Computed values

Calculations on Co₂FeCl₇ [C2/m, #12] with r2SCAN+U yield a computed minimum direct band gap of 1.83 eV.
Calculations on BaBi3O5Cl [Cm] with hybrid DFT (HSE06) yield a computed minimum direct band gap of 2.44 eV.
Calculations on Tc2BeSi2 [I4/mmm] with DFT (r2SCAN) yield a V/N of 12 Å³/atom.
Calculations on Sr₅Au₂O₈ [I4/mmm, #139] with DFT (r2SCAN) yield a magnetic moment per atom of 0.0 μB/atom.
With PET-OMAD-S (machine-learned potential), we obtain for AgCuAl [P3m1, #156] a V/N of 15 Å³/atom.
Calculations on Al₂BP₃ [P3m1, #156] (-2.4% (0001) biaxial strain) with DFT-PBEsol yield a V/N of 17 Å³/atom.
Calculations on anticotunnite sodium monosulfide with the RPA on the volume (on PBEsol's orbitals) yield an equilibrium volume V0 within the random phase approximation (RPA) of 21.14 Å³/atom. Measurements on Na2S (Fm-3m) find a volume of 23.39 Å³/atom (diffraction).
Calculations on rocksalt zirconium(IV) carbide [Fm-3m, #225] with DFT-PBE yield an average DOS within approximately ±0.2 eV of the Fermi level of 0.151 states/eV per atom and a mean Fermi speed of 5.585 10⁵ m/s.
Calculations on CaFeVO₄ [Pnma, #62] with r2SCAN+U yield a computed minimum direct band gap of 1.34 eV.
Calculations on alpha-ThSi2-type LaSi2 [I41/amd] with DFT (r2SCAN) yield a computed E_gap of 0.0 eV. Measurements on it find a band gap of 0 eV (a metal, no gap).
With DFT (r2SCAN), we obtain for Cs₂Ra₂Pt₃ [I2₁3, #199] a density of 8.75 g cm⁻³, an E_hull (compound itself excluded from the hull) of 192 meV per atom and a cohesive energy Ec of 3.40 eV per atom.
With DFT (r2SCAN), we obtain for the (0001) facet of β-trigermanium tetranitride [P6₃/m, #176] (6.2 Å slab) a computed E_gap of 1.6 eV.
With r2SCAN+U, we obtain for FeSO₅ [P-1, #2] a V/N of 18 Å³/atom.
Calculations on CaCoSi [P4/nmm, #129] with isotropic Eliashberg theory in PBEsol yield a Tc (isotropic Migdal–Eliashberg) of 0.0 K.
With DFT-PBEsol, we obtain for NiAs-type SnCu [P63/mmc] (-1% uniaxial strain along [0001]) an intrinsic resistivity at 300 K of 5 μΩ·cm.
With PET-OMat-S (machine-learned potential), we obtain for NiAgRu₂ [I4/mmm, #139] a wavenumber of the lowest-lying optical phonon at the Brillouin zone centre (negative if imaginary) of 102.2 1/cm.
With HSE06, with the vacuum from r2SCAN+rVV10, we obtain for the (2-1-12) facet of NaCaBiCl₆ [P312, #149] (against: GaAs) a surface IP_HSE06 of 7.87 eV and a depth of the HSE06 conduction band minimum below the vacuum level of 3.14 eV.
Calculations on Ba₂MnF₆ [I4/mmm, #139] with r2SCAN+U yield a density of 5.19 g cm⁻³ and an E_hull (compound itself excluded from the hull) of 22 meV per atom.
Calculations on Rb₂PtC₂ [P-3m1, #164] with MS2 yield a wavenumber of the lowest-lying optical phonon at the Brillouin zone centre (negative if imaginary) of 37.85 1/cm.
Calculations on TlAuCl4 [P-1] with r2SCAN+rVV10 yield a computed E_gap of 1.3 eV.
Calculations on LiBF₄ (lithium borofluoride) [P3₁21, #152] with DFT (r2SCAN) yield a density of 2.13 g cm⁻³, an E_hull (compound itself excluded from the hull) of 5 meV per atom and a cohesive energy Ec of 5.05 eV per atom. Experiment gives LiBF4 (P3121) a density of 1.967 g/cm³.
Calculations on BiAu₃F₆ [Im-3m, #229] with DFT (r2SCAN) yield a density of 5.01 g cm⁻³ and a cohesive energy Ec of 3.00 eV per atom.
Calculations on Ca₂N (calcium subnitride) [R-3m, #166] (-0.75% (0001) biaxial strain) with revPBE yield an average DOS within approximately ±0.2 eV of the Fermi level of 0.279 states/eV per atom, a mean Fermi speed of 4.957 10⁵ m/s, a polarization-averaged intraband plasma energy of 2.771 eV, an intraband plasma energy for polarisation parallel to the basal plane of 3.333 eV, a ħω_p,c of 0.902 eV and a ρ0λ averaged over transport directions of 32.20 10⁻¹⁶ Ω m². Measurements on unstrained Ca2N (R-3m) find a plasma energy of 2.78 eV (Drude-Lorentz fit to reflectivity).
With PET-OMAD-S+D3(BJ) (machine-learned potential), we obtain for an isolated sheet of SnGeSe₄ [C2/m, #12] (thickness 1 layer) a cleavage energy of 0.6 J m-2.
Calculations on BaCuSi [P2₁3, #198] with DFT (r2SCAN) yield a smallest principal plasma frequency ħω_p of 2.07 eV, a solar absorptance of a flat surface of 52 %, a −ε1/ε2 at 555 nm of 0.00, a 555 nm reflectivity of 51 %, a T_vis (daylight, 10 nm thick film) of 24 % and a 555 nm reflectivity contrast between light polarizations of 0 points.
Calculations on NaAlTe₂ [I4/mcm, #140] with hybrid DFT (HSE06) yield a computed E_gap of 2.1 eV.
With DFT-PBE, we obtain for Li₄SeS [R-3m, #166] (SL with (m, n) = (1, 1)) a V/N of 17 Å³/atom.
With r2SCAN+rVV10, we obtain for HI (hydrogen iodide) [P-42₁c, #114] a density of 3.75 g cm⁻³ and a cohesive energy Ec of 1.88 eV per atom. Experiment gives HI (phase not stated) a density of 3.58 g/cm³ (corrected to 0 K).
Calculations on BCT-zinc monoxide (under uniaxial strain of -2.25% in the [100] direction) with GW (G₀W₀@PBE) yield a computed E_gap of 1.8 eV. As measured, unstrained ZnO (wurtzite, P63mc) has a band gap of 3.2 eV.
With DFT (r2SCAN), we obtain for ThRhZn [Pnma, #62] a magnetic moment per atom of 0.0 μB/atom.
Calculations on RbAsH₂ [C2, #5] with r2SCAN+rVV10 yield a pressure dependence of the mean index of refraction d⟨n⟩/dP of 56.23 10⁻³ per GPa, a max. stress optical coefficient (SOC) of 48.58 per TPa, a maximum acousto-optic figure of merit M2 for longitudinal waves of 158.98 10⁻¹⁵ s³/kg and a highest value of the Brillouin figure n⁷p²/(ρv) of 596 10⁻⁹ m² s/kg.
Calculations on Hg₂SnSe₄ [I-42m, #121] with hybrid DFT (HSE06) yield a computed E_gap of 1.2 eV.